First-principles data

orthorhombic Cu₃Si [Imm2, no. 44] by DFT (r2SCAN) -> electron phonon coupling lambda 0.29, three lowest branches share of lambda 38 %, superconducting temperature 0.00 K, superconducting temperature anisotropic 0.00 K, Sommerfeld coefficient with phonon enhancement 2.9 mJ/(K² mol of formula units), states of both spins at Fermi level 0.24 per eV per atom
ScRhSi [Pnma] by DFT (r2SCAN) -> electron phonon coupling lambda 0.28, three lowest branches share of lambda 18 %, superconducting temperature 0.00 K, superconducting temperature anisotropic 0.00 K, Sommerfeld coefficient with phonon enhancement 3.1 mJ/(K² mol of formula units), states of both spins at Fermi level 0.34 per eV per atom
rock-salt BiSc by PBEsol+SOC -> electron phonon coupling lambda 0.14, three lowest branches share of lambda 42 %, superconducting temperature 0.00 K, superconducting temperature anisotropic 0.00 K, Sommerfeld coefficient with phonon enhancement 1.2 mJ/(K² mol of formula units), states of both spins at Fermi level 0.23 per eV per atom
tetragonal SnAuMg₂La [I4mm, no. 107] by DFT (r2SCAN) -> electron phonon coupling lambda 0.35, three lowest branches share of lambda 42 %, superconducting temperature 0.00 K, superconducting temperature anisotropic 0.00 K, Sommerfeld coefficient with phonon enhancement 6.6 mJ/(K² mol of formula units), states of both spins at Fermi level 0.41 per eV per atom
tetragonal Zn₃Pt₂Pd [P4/mmm, no. 123] by DFT (r2SCAN) -> electron phonon coupling lambda 0.16, three lowest branches share of lambda 38 %, superconducting temperature 0.00 K, superconducting temperature anisotropic 0.00 K, Sommerfeld coefficient with phonon enhancement 3.3 mJ/(K² mol of formula units), states of both spins at Fermi level 0.20 per eV per atom
L12 Zn₃Nb [Pm-3m, no. 221] by DFT (r2SCAN) -> electron phonon coupling lambda 0.19, three lowest branches share of lambda 30 %, superconducting temperature 0.00 K, superconducting temperature anisotropic 0.00 K, Sommerfeld coefficient with phonon enhancement 3.6 mJ/(K² mol of formula units), states of both spins at Fermi level 0.32 per eV per atom
ReB2-type OsB₂ by PBEsol+SOC -> electron phonon coupling lambda 0.52, three lowest branches share of lambda 63 %, superconducting temperature 2.0 K, superconducting temperature anisotropic 3.2 K, superconducting temperature by McMillan's formula 2.4 K, superconducting temperature by Allen and Dynes formula 2.4 K [lab value: OsB2 (Pmmn): electron–phonon coupling constant = 0.5 (by McMillan's formula, inverted McMillan formula), superconducting temperature = 2.1 K (by heat capacity, on a single crystal)]
tetragonal RuMg₃Er₂ [P4/mmm, no. 123] by DFT (r2SCAN) -> electron phonon coupling lambda 0.22, three lowest branches share of lambda 21 %, superconducting temperature without 4f moments 0.00 K, superconducting temperature anisotropic without 4f moments 0.00 K, Sommerfeld coefficient with phonon enhancement 7.0 mJ/(K² mol of formula units), states of both spins at Fermi level 0.40 per eV per atom
MgZn2-type Mg₂Yb by DFT (r2SCAN) -> electron phonon coupling lambda 0.15, three lowest branches share of lambda 16 %, superconducting temperature 0.00 K, superconducting temperature anisotropic 0.00 K, Sommerfeld coefficient with phonon enhancement 6.0 mJ/(K² mol of formula units), states of both spins at Fermi level 0.74 per eV per atom
rhombohedral GaSc₂N [R-3m, no. 166] by DFT (r2SCAN) -> electron phonon coupling lambda 0.51, three lowest branches share of lambda 59 %, superconducting temperature 1.1 K, superconducting temperature anisotropic 1.9 K, superconducting temperature by McMillan's formula 1.5 K, superconducting temperature by Allen and Dynes formula 1.5 K
Mg₂Y Laves phase by DFT (r2SCAN) -> electron phonon coupling lambda 0.36, three lowest branches share of lambda 20 %, superconducting temperature 0.10 K, superconducting temperature anisotropic 0.12 K, superconducting temperature by McMillan's formula 0.12 K, superconducting temperature by Allen and Dynes formula 0.12 K
hexagonal Ru₇Mo [P-6m2, no. 187] by DFT (r2SCAN) -> electron phonon coupling lambda 0.54, three lowest branches share of lambda 11 %, superconducting temperature 2.6 K, superconducting temperature anisotropic 2.7 K, superconducting temperature by McMillan's formula 2.8 K, superconducting temperature by Allen and Dynes formula 2.8 K